* barium hexafluorostannate (space group Fm3̄m), +0.8% biaxial strain in the (111) plane: B3LYP theoretical band-gap energy 8.27 eV
* Ta₃BC₂ (space group I4/mmm): r2SCAN average net Bader charge per Ta atom 1.87 e, average net Bader charge per B atom -1.68 e, average net Bader charge per C atom -1.97 e
* rubidium gold antimonide Rb₅AuSb₂ (space group R3̄m): r2SCAN+rVV10 shifted to the HSE06 gap theoretical offset of the absorption onset above the band gap 0.53 eV, direct absorption edge (α = 10 μm⁻¹) 2.20 eV, direct absorption coefficient at 589 nm 2.0 per μm, photovoltaic efficiency limit of a 0.5 μm film from direct optical transitions 17.4 %
* CrN (space group P-6m2): r2SCAN magnetic moment 0.00 μB per atom
* sodium thallium indium iodide NaTl₂In₃I₆ (space group C2/m): r2SCAN+rVV10 average net Bader charge per Na atom 0.86 e, average net Bader charge per Tl atom 0.58 e, average net Bader charge per In atom 0.63 e, average net Bader charge per I atom -0.65 e
* calcium silver zinc fluoride CaAg₂ZnF₈ (space group P1̄): r2SCAN specific heat at constant volume at 298 K 0.559 J g⁻¹ K⁻¹
* potassium chloride KCl₂ (space group C2/m): r2SCAN+rVV10 shortest Cl–Cl distance 2.12 Å, dNN(K–Cl) 3.08 Å
* sodium chromium oxide Na₄CrO₄ (space group P1̄): r2SCAN+U Cr-site Vzz -1.00 ×10²¹ V/m², (Vxx − Vyy)/Vzz at the Cr site 0.93, magnitude of the Cr quadrupole coupling constant 3.62 MHz, position of the highest-frequency peak in the chromium NQR spectrum 2.05 MHz
* La(CN₂)F (space group Cmcm): r2SCAN N-site Vzz 1.00 ×10²¹ V/m², (Vxx − Vyy)/Vzz at the N site 0.82, magnitude of the N quadrupole coupling constant 0.496 MHz, position of the highest-frequency peak in the nitrogen NQR spectrum 0.473 MHz, F-site Vzz -4.37 ×10²¹ V/m², (Vxx − Vyy)/Vzz at the F site 0.53
* zirconium aluminum oxide Zr₁₀Al₆O (space group P3̄1m), (101̄1) surface, top layer a half layer of Zr₂O, then Al: r2SCAN outward displacement of the outermost Zr atoms relative to the slab centre -0.37 Å, outward displacement of the outermost O atoms relative to the slab centre -0.37 Å
* ordered Sc₄As₀.₅P₀.₅Bi₃ (space group Immm), +1% biaxial strain in the (100) plane: r2SCAN DOS within ~0.4 eV of EF 0.218 states/eV per atom, E_strained − E_unstrained 1.911 meV per atom, mean biaxial stress (tension positive) 1.285 GPa
* fcc palladium: r2SCAN atomic volume 15.0 Å³/atom [experimental value: volume 14.75 Å³/atom (diffraction)]
* lanthanum oxysulfide (space group P6₃/mmc): r2SCAN electron effective mass in the ab plane 0.95 m_0, electron effective mass me* along the c direction 1.3 m_0
* UHSe₂ (space group R3m): r2SCAN+rVV10 ΔE_hull 89 meV per atom, cohesive energy (E_coh) 4.49 eV per atom, theoretical density 7.95 g/cm³, formation energy per atom including spin-orbit coupling -1.087 eV per atom
* Ni2CuAuSn8 (space group P4/mmm), 1 + 1 superlattice: r2SCAN atomic volume 21.9 Å³/atom
* lead zinc sulfide PbZnS₂ (space group R3̄m): RPA@r2SCAN formation energy per atom -0.71 eV per atom
* Sc₆MnTeSe (space group P6̄2m): r2SCAN atomic volume 21.4 Å³/atom
* zinc indium tin oxide ZnIn₂SnO₆ (space group Ibca): the study of doping limits (r2SCAN+rVV10, against HSE06's band edges) p-type doping limit above the VBM 1.91 eV, n-type Fermi-level pinning position below the conduction band edge -0.767 eV
* BiFeO₃(112̄0) [R3c] on Ge(110) [Fd3̄m]: r2SCAN+rVV10 minimum interfacial distance 1.83 Å
* KWTeO₆ (space group P3̄1c): r2SCAN formation energy per atom -1.75 eV per atom
* La4Rh7As6 (space group Im-3m): r2SCAN theoretical band-gap energy 0.00 eV
* ScSb5 (space group P21/m): r2SCAN magnetic moment 0.00 μB per atom
* AgPd(IO₃)₃ (space group P1̄): r2SCAN bulk modulus divided by modulus of rigidity 2.83, P-wave velocity VP 2.68 km/s, transverse elastic wave velocity vt 1.31 km/s, average sound velocity 1.47 km/s, Debye temperature (ΘD) 175 K, minimal lattice thermal conductivity (k_min) 0.47 W/m·K
* nickel titanium oxide (space group P1): r2SCAN+U magnetic moment 0.07 μB per atom [experimental value: NiTiO3 (R-3): saturation moment per atom 0.446 μB (in a saturating field, 1.5 K, pulsed-field magnetisation)]